First-principles data

compound & symmetry & system & theory & result & experiment \\
\hline
Li-Y-Au-In compound LiYAuIn & F4̄3m & - & r²SCAN & calculated E_g (direct) 1.129 eV & - \\
KLaBr₄ (potassium lanthanum bromide) & P4/mmm & - & RS-DDH & calculated E_g (direct) 5.670 eV & - \\
Cs₂GeCl₄Br₂ & I4/mmm & - & RS-DDH & calculated E_g (direct) 4.471 eV & - \\
CsZnP (cesium zinc phosphide) & P6₃/mmc & - & DD-RSH-CAM & calculated E_g (direct) 1.618 eV & - \\
C6H14N2Te10 & P-1 & -0.8% uniaxial strain along [100] & HSE06+D3(BJ) & calculated E_g (direct) 1.532 eV & - \\
Sr₂PtO₄ (strontium platinum oxide) & Cmmm & using the Ca₂PtO₄ cell parameters & HSE06 & calculated E_g (direct) 2.903 eV & - \\
CsLiH₄N₂ & Pm & - & HSE12 & calculated E_g (direct) 4.070 eV & - \\
SiC (silicon carbide) & P4₂/mnm & - & r2SCAN+SOC & calculated E_g (direct) 3.304 eV & SiC (3C, F-43m): smallest direct gap = 6.0 eV (298 K) \\
Sr4SbAsBr2 & I-4m2 & - & HSE06 & calculated E_g (direct) 1.818 eV & - \\
SrCO₃ (strontium carbonate) & P2₁/m & - & HSE06 & calculated E_g (direct) 6.652 eV & - \\
MgZn₃Se₂Te₂ & Pmm2 & - & HSE06 & calculated E_g (direct) 2.196 eV & - \\
Hf-Au-In compound HfAuIn & F4̄3m & ε_biax = +1% in the (001) plane & r²SCAN & calculated E_g (direct) 0.971 eV & - \\
C₂H₆Zn & P2₁/c & - & GW (G0W0@HSE06) & calculated E_g (direct) 7.251 eV & - \\
CsCuGe₂ (cesium copper germanide) & P4₂/mmc & - & mTASK & calculated E_g (direct) 1.513 eV & - \\
CaAl₂S₄ (calcium thioaluminate) & P4̄2m & - & HSE12 & calculated E_g (direct) 4.281 eV; elastic tensor component C11 60.80 GPa; elastic tensor component C12 52.06 GPa; elastic tensor component C13 27.79 GPa; elastic tensor component C33 76.51 GPa; elastic tensor component C44 -0.80 GPa & CaAl2S4 (Fddd): band gap = 4.83 eV (single crystal, 13 K, optical absorption) \\
C₂₀H₂₄N₄O₁₀ & P1̄ & P = 1.5 GPa & CAM-B3LYP & calculated E_g (direct) 5.948 eV & - \\
BaTiS4 & C2/c & (001) surface, 11.1 Å film & HSE12 & calculated E_g (direct) 2.617 eV & - \\
CaZnAs & C2/m & - & HISS & calculated E_g (direct) 1.336 eV & - \\
Sn₂PbTe₃ (tin lead telluride) & C2/c & - & HSE06 & calculated E_g (direct) 0.449 eV & - \\
C₁₈H₁₄O₂S₂ & P1̄ & - & r2SCAN+rVV10 & calculated E_g (direct) 1.179 eV & - \\
CuGaCl4 & I-4 & +2% biaxial strain in the (001) plane & DD-r2SCANH & calculated E_g (direct) 5.673 eV & - \\
ZrSi₂O₆(001) slab & C2/c & 10.2 Å slab & r2SCAN+rVV10 & calculated E_g (direct) 4.311 eV & - \\
MgZnCd₂Te₄ (magnesium zinc cadmium telluride) & Cm & ε_biax = +1.5% in the (010) plane & r²SCAN & calculated E_g (direct) 1.431 eV & - \\
LaInS2 & R-3m & at 0.5 GPa & r²SCAN & calculated E_g (direct) 2.247 eV & - \\